First-principles data

DFT-r2SCAN predicts that CaRu2O6 (P-31m) (at 300 K) has a phonon thermal conductivity along the a axis of 10 W/mK, a lattice thermal conductivity along [010] of 10 W/mK and a c-axis lattice thermal conductivity of 4.7 W/mK.
DFT-r2SCAN predicts that the (010) face of Mo2N3 (Cm) (4.3 Å film) has a calculated band gap of 0.00 eV.
r2SCAN+rVV10 gives the Ag (111)–single-layer PdSe2 interface a work per unit area to rigidly separate the interface of 0.927 J/m^2, a vertical distance between the monolayer and the surface of 2.402 angstrom, a work function Φ of the contact of 4.553 eV and a vacuum level (VL) shift due to the added sheet of 0.127 eV.
r2SCAN with hybrid band edges predicts that a-Al0.5Hf0.5O1.07N0.46 on GaN (remark: a learned potential made the glass) has an Ev(GaN) - Ev(Al0.5Hf0.5O1.07N0.46) of 0.15 eV.
DFT-r2SCAN predicts that Ag2SbO4 (P4_122) has a cell volume per atom of 14.1 Å^3/atom.
DFT-r2SCAN predicts that CaPd4Sn12 (Im-3) has an absorption cross section per unit volume of a small sphere in water from 400 to 700 nm of 13 μm²/μm³ and an absorption cross section per unit volume of a small sphere in water from 700 to 1350 nm of 3.6 μm²/μm³.
DFT-HSE06 gives Sr2NiO4 (I4/mmm) a maximum local spin moment of 0.034 Bohr magnetons.
DFT-r2SCAN predicts that Sr3GaAlGe2 (Imm2) has a PDOS(EF) of strontium 4d orbitals per eV per atom of Sr of 0.34, a PDOS(EF) of gallium 4s orbitals per eV per atom of Ga of 0.038, a PDOS(EF) of gallium 4p orbitals per eV per atom of Ga of 0.20, a PDOS(EF) of aluminum 3p orbitals per eV per atom of Al of 0.19, a PDOS(EF) of germanium 4s orbitals per eV per atom of Ge of 0.002 and a PDOS(EF) of germanium 4p orbitals per eV per atom of Ge of 0.14.
DFT-r2SCAN predicts that ThNi2Si2 (I4/mmm) has a magnetic moment of 0.00 μB/atom.
r2SCAN+rVV10 predicts that P6_3/mmc InSe (0001) deposited on C2/c SrSiO3 (100), fit 3 has a work of separation W_sep of 0.285 J/m^2, a shortest interatomic distance across the interface of 2.98 angstrom and a dipole-induced potential shift at the interface of 0.333 eV.
mBEEF predicts that the (110) face of Cu8Ge (I4/mmm) (10.7 Å film) has a N(E) within ~0.2 eV of EF of 0.309 states/eV per atom.
r2SCAN with HSE06 band edges predicts that Ag on Sc's site in AgScS2 (P-3m1) (in the growth that favours it most) (remark: further charges may be stable) has a midgap formation energy of 0.49 eV.
DFT-r2SCAN gives Mg2CeSi2 (P4/mmm) (remark: doubtful) a cell volume per atom of 20.9 Å^3/atom. Measurements on Mg2CeSi2 (P4/mmm) find a volume of 20.83 Å³/atom (diffraction).
r2SCAN+rVV10 gives Tl3Pu2ZrS6 (C2/m) a plasma energy of 0.67 eV, a √⟨v_F²⟩ of 1.03 ×10⁵ m/s, a ρ0 × λ of 127 ×10⁻¹⁶ Ω m², an ωp,min of 0.26 eV, a largest principal plasma frequency of 0.98 eV and a ρλ product along the best axis of 64.1 ×10⁻¹⁶ Ω m².
DFT-r2SCAN predicts that K3Cd2SbO6 (C2/m) has a nearest-neighbour Sb–O distance of 2.03 angstrom, a nearest-neighbour Cd–O distance of 2.35 angstrom and a nearest-neighbour K–O distance of 2.63 angstrom.
DFT-r2SCAN gives melilite-type Er2Be2GeO7 a VB1–VB2 splitting of 0.00 eV.
DFT-r2SCAN predicts that Ti6NiIn2 (P-62m) has a number of electrons in occupied 5p states per In atom of 2.7 and an EF-referenced center of mass of the occupied In 5p partial DOS of -2.24 eV.
DFT-PBEsol predicts that Ni_Fe (site 2 of 3) in Fe3Co (C2/m) (1 in 24) has a N(E) within ~0.4 eV of EF of 0.807 states/eV per atom, a degree of spin polarisation around EF of -5.76 %, a total magnetization of the cell of 70.68 Bohr magnetons and a maximum local spin moment of 2.588 Bohr magnetons.
DFT-r2SCAN predicts that CaPdGe3 (P2/m) has a real relative permittivity (n² − k²) at 633 nm of 2.9 and an ε″(633 nm) of 14.
r2SCAN+rVV10 predicts that R32 Ni3S2 (10-11) deposited on Fm-3m Au (100) has a work of separation W_sep of 1.60 J/m^2, a shortest interatomic distance across the interface of 2.57 angstrom and a contact potential difference Φ(Ni3S2) − Φ(Au) of -0.520 eV.
DFT-PBEsol predicts that CdZn2S2Te (Imm2) has a calculated lowest direct bandgap of 0.647 eV.
r2SCAN+U gives V2O(PO4)2 (Pnma) an electron DOS effective mass of 17 mₑ, an effective density of states in the conduction band at room temperature of 1.7e+21 cm⁻³, a separation between the lowest conduction band and the next one of the same spin of 0.00 eV, a separation between the spin-up and spin-down conduction band minima of 0.88 eV, a hole effective mass of 22 mₑ and a density-of-states mass md* for holes of 11 mₑ.
r2SCAN+U predicts that NaLi2Mn(CO3)(PO4) (P-1) has an energy offset ΔE to the next same-spin valence band of 0.01 eV.
PBE0 gives CsTiSe2 (C2/c) a Hill-averaged shear modulus GH of 6.62 GPa, an E_Hill of 17.04 GPa, a maximum zone-centre vibrational frequency of the computational cell of 368.2 cm⁻¹, a maximum local spin moment of 0.882 Bohr magnetons, a Poisson's ratio (Voigt–Reuss–Hill average) of 0.287 and a longitudinal sound velocity vl (polycrystalline) of 2.401 km/s.